Calculated properties

Compound  Space group  Case  Functional  Remark  Result  experiment
Li5Pt2H12  R-3m  -  r2SCAN meta-GGA  -  volumetric mass density 4.41 g cm⁻³; energy relative to competing phases 64 meV atom⁻¹; cohesive energy Ec 2.86 eV/atom; electronic density of states at the Fermi level N(EF) 0.08 per eV per atom  -
rock-salt CaS  -  under an applied pressure of 2 GPa  DFT (PBEsol)  -  K0 70 GPa  CaS (Fm-3m) at ambient pressure: bulk modulus 64 GPa
CNTi2  P4/nmm, #129  superlattice, 2/2 stacking  r2SCAN meta-GGA  -  phonon resistivity ρph perpendicular to c at T = 300 K 13.53 uOhm cm; phonon-induced electrical resistivity in the c direction at 300 K 29.83 uOhm cm; e-ph coupling constant 0.401; electron mean free path λ (300 K) 8.270 nm  -
AsNiU  P6_3/mmc, #194  -  r2SCAN meta-GGA  -  maximum local magnetic moment 2.34 μ_B; saturation magnetization 0.00 T; magnitude of the spin polarization at the Fermi level 0.0 %; energy advantage of parallel spin alignment over the best alternative arrangement -53 meV per magnetic atom  -
Al3Pt2  P-3m1, #164  (0001) slab, 15.7 Å slab  optB86b-vdW  -  average DOS within approximately ±0.2 eV of the Fermi level 0.178 states/eV per atom  -
As2Ga4PSb  Pm, #6  superlattice, 1/1 stacking  PET-OMat-S (machine-learned potential)  -  K0 57 GPa  -
α-quartz O2Si  P3_221, #154  -1% [11-20] uniaxial strain  HSE06@PBE  -  computed direct gap Eg,dir 7.978 eV  unstrained O2Si (P42/mnm): optical gap 8.75 eV (single crystal, 290 K, optical absorption threshold)
NNi2Sr2  R-3m, #166  -  the learned potential PET-OMATPES, at its own relaxed structure and not DFT's  -  MLIP-relaxed volume 19.78 A^3/atom; MLIP formation energy of the MLIP-relaxed structure -0.166 eV/atom; MLIP hull distance at the MLIP-optimized geometry 208 meV atom⁻¹  -
Sn3SrTl2  Cmmm, #65  -  r2SCAN meta-GGA  -  magnetic moment per atom 0.00 μB/atom  -
scheelite-type YVO4  I41/a  -  r2SCAN+rVV10  -  formation enthalpy -3.33 eV/atom  -
BaHgSe2  Pa-3, #205  -  r2SCAN+rVV10  -  volumetric mass density 6.31 g cm⁻³; energy relative to competing phases 45 meV atom⁻¹; cohesive energy Ec 3.41 eV/atom  -
CClN  Pmmn, #59  -  revPBE+D3  -  volumetric mass density 1.65 g cm⁻³  -
Al9Co2Eu  P6/mmm, #191  -  r2SCAN meta-GGA  -  maximum local magnetic moment 6.92 μ_B; saturation magnetization 0.40 T; magnitude of the spin polarization at the Fermi level 23 %; energy advantage of parallel spin alignment over the best alternative arrangement 0.0 meV per magnetic atom  -
GePt  P6_3/mmc, #194  -  PET-OMAD-S (machine-learned potential)  -  average volume per atom 16.9 A^3/atom  GePt (Pnma): volume 16.08 Å³/atom (diffraction)
Al2As2Cs2O7  Imm2, #44  -  HSE06 hybrid DFT  -  computed minimum direct energy gap 4.96 eV  -
CGe  P3m1, #156  -  r2SCAN meta-GGA  -  a-axis lattice constant 3.226 angstrom; cell parameter along the c axis 26.42 angstrom; volumetric mass density 5.903 g cm⁻³; nearest-neighbor distance averaged over all atoms 1.976 angstrom; min. NN distance for Ge 1.976 angstrom  -
CsTiCl3  P63/mmc  -  r2SCAN+U+rVV10  the magnetic order is undecided  maximum local magnetic moment 1.61 μ_B; saturation magnetization 0.00 T; energy advantage of parallel spin alignment over the best alternative arrangement 0.0 meV per magnetic atom  -
LaPbRh  P-62m, #189  -  r2SCAN meta-GGA  -  formation enthalpy -0.77 eV/atom  -
KNbO6PbTc  F-43m, #216  -  r2SCAN+rVV10  -  average volume per atom 12.6 A^3/atom  -
Be2H7O7P3  C2, #5  -  DFT (PBE)  -  formation enthalpy -1.37 eV/atom  -
PPdSr  P6_3/mmc, #194  pair: P Pd  a learned potential, in random cells that it relaxed and DFT didn't  -  ordering energy ΔE_ord from a machine-learned interatomic potential, in cells optimised with that potential and not with DFT 207 meV atom⁻¹  -
Cl6Tl2W  P4/mnc, #128  -  r2SCAN+U+rVV10  -  maximum local magnetic moment 1.24 μ_B; saturation magnetization 0.00 T; energy advantage of parallel spin alignment over the best alternative arrangement -6 meV per magnetic atom  -
AlGaSe2  P-3m1, #164  -  HSE06 hybrid DFT  -  computed VBM–CBM gap 1.87 eV  -
marcasite FeS2  -  under an applied pressure of 15 GPa  PET-OMAD-S (machine-learned potential)  -  average volume per atom 12.0 A^3/atom  FeS2 (Pnnm) at ambient pressure: volume 13.61 Å³/atom (diffraction)